First-principles data

compound, space group, system, expt., functional, remark, result
Co4 Ni3 O12 Y1, Im-3, -, -, r2SCAN+U, -, formation energy -1.42 eV atom⁻¹
Ta3Fe, P21/m, -, -, r²SCAN, -, total magnetic moment per atom 0.06 μ_B/atom
Ag1 In1 Y4, P4/mmm, "(110) face, 7.5 Å film", -, PBEsol, -, mean density of states in a window of roughly ±0.2 eV centred on EF 1.112 states/eV per atom
Na2AuP, Cmcm, -, -, "AMSET without the carriers' screening of phonons (r2SCAN's bands fitted to HSE06's, with spin-orbit coupling)", -, "μn at 600 K from AMSET 84 cm²/Vs; n-type PF_max at 600 K calculated with AMSET 14.6 μW/(cm K²); n-type Seebeck coefficient S (10¹⁹ cm⁻³, 600 K, AMSET) -275 μV/K; peak n-type ZT at 600 K with an assumed lattice thermal conductivity 0.55; AMSET-calculated n-type mobility at 600 K along the axis with the second-highest mobility 28 cm²/Vs; Fröhlich scattering rate for electrons in the pristine material at 600 K 100.3 per ps"
LuSc2S3, P-3m1, -, -, PET-OMat-S (machine-learned potential), without LO-TO splitting, ω_max(Γ) 298 1/cm
interface between Rh3Zn and a-ZrO2, -, -, -, r²SCAN, a learned potential made the glass, work function of the separated electrode 4.522 eV; work per unit area to separate the interface without relaxation 1.541 J/m^2
Mn2Rh2O7, Fd-3m, -, -, r2SCAN+U, has imaginary modes; without LO-TO splitting, ω_max(Γ) 753 1/cm
C6H12CaMnO12, C2/c, "(10-1) surface, ending in H (out of 3 H) over 2 H (out of 3 H) and C", -, r2SCAN+U+rVV10, -, sphere-integrated magnetisation of the outermost manganese atoms 4.25 μB
B1 strontium monoxide, -, -, volume = 17.01 Å³/atom (diffraction), "r2SCAN, at 300 K with vibrations", -, mean atomic volume 17.4 Å^3/atom
Fe3 O24 P6 Sb1 V2, R3, -, -, r2SCAN+U shifted to the HSE06 gap, -, refractive index for 589 nm light polarised normal to the c axis 1.79; refractive index along the c axis at 589 nm 1.74
ordered Ga0.25Al0.75Sb, P-43m, Ga vacancy (V(Ga)), -, HSE06, further charges may be stable, (2-/-) level relative to the valence band maximum 0.62 eV; (2-/-) level's depth below the conduction band minimum 0.51 eV
Ba1 Bi1 O6 V1, P312, -, -, HSE06, -, mean atomic volume 15.5 Å^3/atom
Be2SiCN4, I-4, -, -, HSE06, -, effective mass of electrons 0.37 mₑ
AlP/AlAs interface on AlAs0.5P0.5(110), -, -, -, HSE06+SOC, -, CBM of the second layer relative to the first layer 0.177 eV; VBM of the first layer relative to the second layer -0.559 eV; computed Eg(first layer) 2.14 eV; computed Eg(second layer) 1.76 eV
Ho1 I1 S1, Pmmn, -, -, r2SCAN+rVV10, -, one-dimensional r.m.s. amplitude of vibration of holmium atoms at 0 K 0.036 Å; one-dimensional r.m.s. amplitude of vibration of sulfur atoms at 0 K 0.051 Å; one-dimensional r.m.s. amplitude of vibration of iodine atoms at 0 K 0.049 Å
Ac1 K1 O4 Ti1, P4/nmm, -, -, r²SCAN, -, energy above the convex hull 0.0 meV/atom; atomisation energy per atom 6.16 eV atom⁻¹; density 6.07 g/cc; SOC-corrected formation energy -3.243 eV atom⁻¹
ordered Cd0.5Zn0.5S, Pna21, S-on-Zn antisite (S(Zn)), -, r2SCAN with HSE06 band edges, -, (2-/-) level relative to the valence band maximum 2.06 eV; (2-/-) level's depth below the conduction band minimum 0.63 eV
Ni5 Sn1, C2/m, -, -, r²SCAN, -, lowest zone-centre optic mode frequency (negative when imaginary) 112.8 1/cm
Ag2 Cl8 Cs3 Pu1, C2/m, -, -, r2SCAN+U, -, 5p-projected electron count per Cs site in the occupied bands 6.0; occupied Cs 5p band centre relative to the VBM -7.61 eV; 4d-projected electron count per Ag site in the occupied bands 9.9; occupied Ag 4d band centre relative to the VBM -2.05 eV; 6d-projected electron count per Pu site in the occupied bands 1.9; 5f-projected electron count per Pu site in the occupied bands 5.3
YMnSiN, -, "(100) film, about 7 Å thick (on the ordered crystal's own axes), with Ni for the outermost Mn", -, HSE06, -, mean density of states in a window of roughly ±0.2 eV centred on EF 0.226 states/eV per atom; degree of spin polarisation around EF 97.83 %; largest atomic spin magnetic moment 2.967 μB
pseudowollastonite-type SrGeO3, C2/c, -, "band gap = 5.2 eV (optical transmission); SrGeO3 (cubic perovskite, Pm-3m): smallest direct gap = 3.5 eV; SrGeO3 (triclinic, P-1): density = 4.47 g/cm³ (direct density measurement)", HSE06, -, "computed smallest direct band-gap energy Eg,dir 5.37 eV; computed band gap in the presence of spin-orbit coupling 5.32 eV; density 4.30 g/cc; energy relative to the most stable decomposition products -57 meV/atom"
Co1 Cu1 Ni2, R-3m, -, -, r²SCAN, -, elastic constant C11 377 GPa; elastic constant C12 144 GPa; elastic constant C13 110 GPa; elastic constant C33 366 GPa; elastic constant C44 67.9 GPa; elastic constant C14 37.7 GPa
Sr2MgAg16, R3m, -, -, r²SCAN, -, Drude plasma energy ħΩ_p 5.29 eV; Fermi velocity vF (rms) 8.36 ×10⁵ m/s; ρ0λ product 15.6 ×10⁻¹⁶ Ω m²; smallest intraband plasma frequency 5.00 eV; maximum plasma frequency 5.84 eV; resistivity × MFP along the best axis 13.8 ×10⁻¹⁶ Ω m²
mercury(II) telluride, Pnma, -, "HgTe (F-43m): density = 8.079 g/cm³ (single crystal, 290 K)", r2SCAN+D3(BJ), -, density 8.178 g/cc; mean distance to the closest neighbouring atom 2.754 Å; unit cell dimension a 9.252 Å; lattice constant b 4.505 Å; c 6.395 Å; average distance between Te and its 3 nearest neighbours 2.779 Å
AgCoF6, P-1, at 300 K, -, r2SCAN+U+rVV10, -, lattice contribution to the thermal conductivity 4.1 W m⁻¹ K⁻¹; kL (no isotope scattering) 4.1 W m⁻¹ K⁻¹; κL at 100 nm grain size 3.3 W m⁻¹ K⁻¹; lattice thermal diffusivity 1.5 mm²/s; volumetric heat capacity at constant volume 2.76 MJ/(m³ K); heat-capacity-weighted relative anharmonic linewidth (% of phonon frequency) 3.4
TiPd12Ag3, P4/mmm, -, -, r²SCAN, -, N(EF) 0.98 per eV per atom
Cu2HgSiSe4, Pmn21, Cr on Cu's site, -, r2SCAN with HSE06 band edges, -, "0–0 transition energy for hole capture starting from charge state 0 0.80 eV; dFC (hole capture, initial charge state 0) 0.11 eV; photoluminescence peak energy for radiative recombination of a valence-band hole with the defect in charge state 0 0.68 eV; emission linewidth at room temperature for hole capture by the 0 charge state 0.18 eV"
Li15Ta16O48, R3, -, -, r²SCAN, -, net spin moment with SOC 0.99 μB per formula unit
B4 Ta1 Y1, P6/mmm, -, -, r²SCAN, -, electron-phonon coupling parameter λep 0.21; relative contribution of the three lowest phonon branches to λ 32 %; superconducting critical temperature Tc 0.00 K; anisotropic Tc 0.00 K; phonon-enhanced Sommerfeld coefficient 2.4 mJ/(K² mol of formula units); N_↑(EF) + N_↓(EF) 0.14 per eV per atom
cobalt distannide, I4/mcm, "+2.4% uniaxial strain along [100], other dimensions held", -, TM, -, mean density of states in a window of roughly ±0.2 eV centred on EF 0.456 states/eV per atom; strain energy Es 6.398 meV/atom; uniaxial tensile stress (negative in compression) 5.345 GPa
ordered BaSe0.5S0.5, R-3m, N-on-Se substitution (N(Se)), -, r2SCAN+rVV10 with HSE06 band edges, -, no. of unpaired electrons for defect charge +1 2; no. of unpaired electrons for defect charge 0 1; no. of unpaired electrons for defect charge -1 0.00
Pb3 S3 Te1 Zn1, R3m, -, -, r2SCAN+rVV10, -, effective mass of electrons 0.44 mₑ